Task: estimate the r²SCAN+rVV10 result for C$_{12}$H$_{11}$ClFeO (P2$_{1}$).
Answer: mean Bader basin volume (Fe) 10.2 Å³, mean Bader basin volume (H) 6.4 Å³, mean Bader basin volume (C) 10.2 Å³, mean Bader basin volume (O) 18.4 Å³ and mean Bader basin volume (Cl) 30.3 Å³

Task: estimate the GGA-PBEsol result for a neutral Ca vacancy in Ca2RhNiGe2 (P-4m2) (24-atom cell, from the pure elements).
Answer: defect formation energy 2.24 eV

Q: What does r²SCAN give for TiZr$_{2}$Pb$_{3}$O$_{9}$ (P3m1)?
A: The mean electron mass is 2.10 electron masses.

Q: What does r²SCAN+rVV10 give for Gd$_{2}$AsCl$_{2}$ (P$\bar{3}$m1)?
A: The nearest neighbours (Gd–Cl) is 2.83 Å and the nearest neighbours (Gd–As) is 2.84 Å.

Task: estimate the r²SCAN shifted to the HSE06 gap with spin–orbit coupling result for Bi$_{2}$LaBaSe$_{6}$ (P2$_{1}$/c).
Answer: refractive index at 589 nm (at 22° from c) 4.10, refractive index at 589 nm (along b) 3.84 and refractive index at 589 nm (at 24° from a) 5.20

Task: estimate the r²SCAN result for OsPr$_{2}$NaO$_{6}$ (P2$_{1}$/c) (remark: 4f levels left out; 4f moments left out).
Answer: gap slope with pressure -8.8 meV/GPa, calculated gap slope with log volume 1.09 eV, calculated least direct gap slope with log volume 1.09 eV, log moment slope with log volume 0.08 and hydrostatic bulk modulus 123 GPa

Task: estimate the Boltzmann equation in r²SCAN+U result for VNbMg$_{30}$O$_{32}$ (P4/mmm) (remark: without scattering by spins).
Answer: ratio of the best direction's lattice thermal conductivity to the worst's at 300 K by the Boltzmann equation in r2SCAN+U 1.00, lattice thermal conductivity in r2SCAN+U at 300 K in the worst direction 22 W/(m K) and mean lattice thermal conductivity at 300 K by the Boltzmann equation in r2SCAN+U 22.01 W/(m K)

Q: What does r²SCAN give for FrTlSe$_{2}$O$_{8}$ (R$\bar{3}$)?
A: The electron density of states mass is 0.70 m_e, the effective density of conduction states at 300 K is 1.5e+19 per cm³, the distance to the next conduction band is 2.38 eV, the hole mass is 5.7 m_e, the hole density of states mass is 9.7 m_e and the effective density of valence states at 300 K is 7.6e+20 per cm³.

Task: estimate the r²SCAN result for Al$_{4}$PtB (I4$_{1}$/amd).
Answer: resistivity times mean free path along worst axis 16.4 ×10⁻¹⁶ Ω m²

Q: What does r²SCAN give for GaZnCe (P6$_{3}$/mmc)?
A: The interband ε2 (3 eV) is 9.3 and the interband ε2 (5 eV) is 11.

Q: What does r²SCAN give for HfAg$_{2}$As$_{2}$O$_{6}$ (C2/m)?
A: The mean Bader charge (Ag) is 0.39 e, the mean Bader charge (Hf) is 2.80 e, the mean Bader charge (As) is 1.99 e and the mean Bader charge (O) is -1.26 e.

Q: What does GGA-PBEsol give for ScSbSe (P4/nmm) (+1.5% uniaxial strain along [001])?
A: The lowest optical phonon at the zone centre (negative if imaginary) is 46.90 cm⁻¹.

Task: estimate the r²SCAN result for CuO (I4/m).
Answer: mean spins with what they induce (Cu) 0.78 μB

Q: What does r²SCAN with HSE06 band edges give for $\mathrm{B_{Sn}}$ in SnNiHf half-Heusler?
A: The transition level above valence band (0/-1) is 0.03 eV and the transition level below conduction band (0/-1) is 0.43 eV.

Q: What does r²SCAN+U+rVV10 give for CrNiTlCl$_{6}$ (P312)?
A: The calculated least direct gap is 2.49 eV and the calculated band gap with spin-orbit coupling is 2.45 eV.

Q: What does a dielectric-dependent hybrid with spin–orbit coupling give for the K$_{x}$Na$_{1-x}$NbO$_{3}$ (x = 0.5)–Ba$_{x}$Ca$_{1-x}$TiO$_{3}$ (x = 0.5) heterointerface, pseudomorphic on PbZr$_{0.25}$Ti$_{0.75}$O$_{3}$(001) (remark: this method failed a lab check: barrier for electrons)?
A: The electron barrier from the first layer into the second is 0.456 eV.

Q: What does r²SCAN+rVV10 give for FeY$_{7}$Br$_{12}$ (P$\bar{1}$)?
A: The nearest neighbours (Y–Fe) is 2.51 Å and the nearest neighbours (Y–Br) is 2.81 Å.

Task: estimate the r²SCAN result for GaZnLa$_{4}$N (Cmcm) (remark: metallic, and in good metals electrons carry most of the heat).
Answer: bulk over shear modulus 2.25, longitudinal sound speed 3.89 km/s, transverse sound speed 2.05 km/s, mean sound speed 2.29 km/s, Debye temperature 225 K and minimum lattice thermal conductivity 0.48 W/(m K)

Q: What does r²SCAN give for Ni$_{2}$La$_{5}$Ge (I4/mcm)?
A: The energy of formation is -0.41 eV per atom.

Task: estimate the r²SCAN, against HSE06's band edges result for $\mathrm{Zr_{Ta}}$ in Ta$_{3}$O$_{6}$N (Cm).
Answer: defect's donor level, below the conduction-band bottom 2.37 eV, defect's deepest level, from the nearer band edge 0.96 eV and dopant acceptor level above the valence-band top 0.96 eV

Task: estimate the r²SCAN+rVV10 result for SiOS$_{3}$ (I$\bar{4}$).
Answer: density 2.23 g/cm³, energy above competing phases 102 meV/atom and cohesive energy 4.42 eV/atom

Q: What does DD-RSH-CAM give for $\mathrm{V_{O}}$ in ZrPtBa$_{2}$O$_{6}$ (Fm$\bar{3}$m) (remark: further charges may be stable)?
A: The transition level above valence band (+2/+1) is 0.85 eV, the transition level below conduction band (+2/+1) is 3.44 eV, the transition level above valence band (+1/0) is 1.75 eV and the transition level below conduction band (+1/0) is 2.54 eV.

Q: What does r²SCAN give for Zn$_{5}$Au$_{6}$Mn (P2/m)?
A: The electrons per atom (filled shells, Mn 3d) is 5.5, the band centre from the Fermi level (filled shells, Mn 3d) is -3.57 eV, the electrons per atom (filled shells, Au 5d) is 9.8, the band centre from the Fermi level (filled shells, Au 5d) is -5.14 eV, the electrons per atom (filled shells, Zn 3d) is 10 and the band centre from the Fermi level (filled shells, Zn 3d) is -7.89 eV.

Q: What does r²SCAN+rVV10 give for CaAgBiSe3 (P21/m)?
A: The mean Bader charge (Ag) is 0.16 e, the mean Bader charge (Ca) is 1.52 e, the mean Bader charge (Bi) is 1.18 e and the mean Bader charge (Se) is -0.96 e.

Task: estimate the r²SCAN result for Pd$_{2}$Nb (011) (Immm) (outermost layer Pd, subsurface Nb).
Answer: outer atoms move out from slab middle (Pd) -0.04 Å

Q: What does rVV10 give for TaZrTiSe$_{6}$ (P3m1) (+3% biaxial strain in the (0001) plane)?
A: The density of states within about 0.2 eV of the Fermi level is 0.472 states/eV per atom, the energy relative to the unstrained cell is 15.57 meV/atom and the mean in-plane stress, positive in tension is 3.342 GPa.

Task: estimate the r²SCAN+rVV10 result for GaBeSiP$_{3}$ (P2$_{1}$).
Answer: volume 17.7 Å³ per atom

Q: What does r²SCAN give for Rh$_{3}$RbCs$_{2}$F$_{12}$ (R$\bar{3}$m)?
A: The electron mass (in the ab plane) is 3.1 m_e.

Task: estimate the r²SCAN result for NaMoO$_{6}$As (Pca2$_{1}$).
Answer: electrons per atom (filled shells, Mo 4d) 3.4, band centre from the valence band top (filled shells, Mo 4d) -3.91 eV, electrons per atom (filled shells, As 4s) 0.5, band centre from the valence band top (filled shells, As 4s) -8.44 eV, electrons per atom (filled shells, As 4p) 1.1 and band centre from the valence band top (filled shells, As 4p) -4.59 eV

Q: What does r²SCAN give for PbSO$_{3}$ (Pnma)?
A: The electronic permittivity is 4.15, the ionic permittivity is 23.1, the refractive index is 2.04, the birefringence is 0.020, the reflectance below the gap is 0.117 and the electronic polarisability is 9.07 Å³ per formula unit.
In the lab, PbSO3 (P21/m) shows a refractive index of 2.052 (at 589 nm, immersion liquids).

Q: What does r²SCAN give for Ir$_{3}$NiLa$_{2}$ (R$\bar{3}$m)?
A: The elastic constant (C11) is 261 GPa, the elastic constant (C12) is 130 GPa, the elastic constant (C13) is 118 GPa, the elastic constant (C33) is 250 GPa, the elastic constant (C44) is 43.7 GPa and the elastic constant (C14) is 9.6 GPa.

Task: estimate the r²SCAN with spin–orbit coupling result for C$_{8}$H$_{18}$N$_{2}$O$_{4}$ (C2/m).
Answer: r2SCAN gap with the coupling 5.41 eV